Simulation summary

| Compound | Space group | Case | Theory | Atomic volume [Å^3/atom] | measured |
|---|---|---|---|---|---|
| RbSnBr3 | R3c | - | r2SCAN+rVV10 | 36.8 | - |
| CsRbNaP | F-43m | - | r2SCAN+rVV10 | 31.3 | - |
| PrHg4Cd2 | #139 | - | r²SCAN | 23.6 | - |
| KNbTe2 | #194 | - | r2SCAN+rVV10 | 27.9 | - |
| Cs2BeSiO4 | F-43m | - | r²SCAN | 14.5 | - |
| BiSb | #225 | - | r2SCAN+rVV10 | 31.6 | - |
| CaHF | #129 | - | r²SCAN | 13.4 | - |
| KTl2PdCl5 | #123 | - | HSE | 30.0 | - |
| Na2Li4Br3Cl3 | #156 | - | r²SCAN | 23.7 | - |
| Zn4Te3O | #215 | - | LDA | 22.2 | - |
| La2IrPt | #164 | - | r²SCAN | 25.9 | - |
| delafossite CuRhO2 | R-3m | - | GGA-PBE | 12.2 | volume 11.71 Å³/atom (diffraction) |
| GeSi2C2Sn | #156 | +1.5% equibiaxial strain in (0001) | GGA-PBEsol | 15.9 | - |
| Be3As2 | Ia-3 | - | r²SCAN | 14.9 | - |
| Li5CuFeCl8 | #71 | - | r2SCAN+U | 17.6 | - |
| cristobalite-type BAsO4 | - | - | GGA-PBEsol | 11.5 | volume 11.26 Å³/atom (diffraction) |
| Ag2Bi | #191 | - | GGA-PBE | 22.8 | - |
| K2MgSnSe4 | #121 | - | HSEsol | 27.3 | - |
| antiperovskite Li3HSe | - | - | r2SCAN+rVV10 | 12.1 | - |
| ScAlN2 | #156 | - | PET-MAD-S 1.6 (machine-learned potential) | 12.4 | - |
| CuGaGeS4 | #82 | - | r2SCANh | 20.4 | - |
| Cs3CrCl6 | #14 | - | GGA-PBE | 35.5 | - |
| HfOBr2 | Imm2 | - | r2SCAN+rVV10 | 24.4 | - |
| IrNi | #164 | - | PET-OMat-S (machine-learned potential) | 13.0 | - |